monoclinic CuNiInSb [P2$_1$], 2/2 superlattice
functional: PBEsol
volume: 17.0 Å^3/atom

tetragonal Zn$_2$GeO$_4$ [I-42d]
functional: PBEsol
volume: 12.0 Å^3/atom
experiment: Zn2GeO4 (R-3): volume = 13.41 Å³/atom (diffraction)

rock-salt ZrC [Fm-3m], at 6 GPa
functional: r²SCAN
volume: 12.8 Å^3/atom
experiment: ZrC (Fm-3m) at ambient pressure: volume = 12.98 Å³/atom (298 K, diffraction)

tetragonal Sm$_2$Mg$_{11}$Zn$_3$ [P4/mmm]
functional: r²SCAN
volume: 22.0 Å^3/atom

hexagonal YRh$_4$Al$_6$ [P-6m2]
functional: r²SCAN
volume: 16.0 Å^3/atom

Ac2Pt [Pnma]
functional: r²SCAN
volume: 35.6 Å^3/atom

orthorhombic Cs$_2$KAg$_2$Cl$_5$ [Immm]
functional: r²SCAN+rVV10
volume: 31.3 Å^3/atom

NaCaSb [Pnma]
functional: r²SCAN
volume: 29.1 Å^3/atom